Computed values

orthorhombic GeS2 (Fdd2); HSEsol (remark: it relaxed far from the starting structure); ΔHf -0.40 eV per atom; vs experimental value: GeS2 (P21/c): formation enthalpy -125 kJ/mol, or -0.431 eV per atom (at 298 K, by fluorine bomb calorimetry)
In2Te3 (Imm2); r2SCANh; ΔHf -0.48 eV per atom; vs experimental value: In2Te3 (F-43m): formation enthalpy -45.8 kcal/mol (298 K)
Bi2SnCd (P4/mmm); RPA@r2SCAN; ΔHf 0.13 eV per atom
Li2AgRhCl6 (R3); r²SCAN; ΔHf -1.29 eV per atom
CrHf3C3 (Cm); r²SCAN; ΔHf -0.71 eV per atom
RbNaZnO2 (C2/m); GGA-PBEsol; ΔHf -1.30 eV per atom
AlIn5N6 (P3m1); r2SCAN+rVV10; ΔHf -0.34 eV per atom
Pt2CaB2C (I4/mmm); PET-OMat-S (machine-learned potential); ΔHf -0.55 eV per atom
Sn4AgIr (P4/mmm); PET-OMat-S (machine-learned potential); ΔHf -0.11 eV per atom
PtTa2 (I4/mmm); PET-OMAD-S (machine-learned potential); ΔHf -0.43 eV per atom
Y2Sr2S5 (P2_1/m); r²SCAN; ΔHf -2.42 eV per atom
CaSeO3 (P2_1); r²SCAN; ΔHf -2.02 eV per atom
Al7Mn3Sc3Si5 (P6_3/mmc); r²SCAN; ΔHf -0.46 eV per atom
GaTlO2 (Ima2); HSE; ΔHf -1.43 eV per atom
SnCuZr (P6_3mc); r²SCAN; ΔHf -0.42 eV per atom
AlRh8 (I4/mmm); r²SCAN; ΔHf -0.19 eV per atom
SnAg2 (Cmcm); PET-OMAD-S (machine-learned potential); ΔHf -0.02 eV per atom
Rh2NiTb2 (Cmce); GGA-PBEsol; ΔHf -0.64 eV per atom
CuSeO3 (P2_1/c); r²SCAN; ΔHf -0.79 eV per atom; vs experimental value: CuSeO3 (orthorhombic, Pbca): formation enthalpy -431.5 kJ/mol (298 K)
Be13C5N2 (P-3m1); r²SCAN; ΔHf -0.47 eV per atom
Au2ZnCaBa (I-4m2); MS2 (remark: doubtful: it includes the strain energy of another functional's geometry); ΔHf -0.49 eV per atom
Al6Ga2Mn (P-62m); r²SCAN; ΔHf -0.02 eV per atom
Sr2V3O18Se5 (Pnma); revPBE (remark: it relaxed far from the starting structure); ΔHf -1.54 eV per atom
K3NbO(AsO4)2 (Pnma); r²SCAN; ΔHf -2.06 eV per atom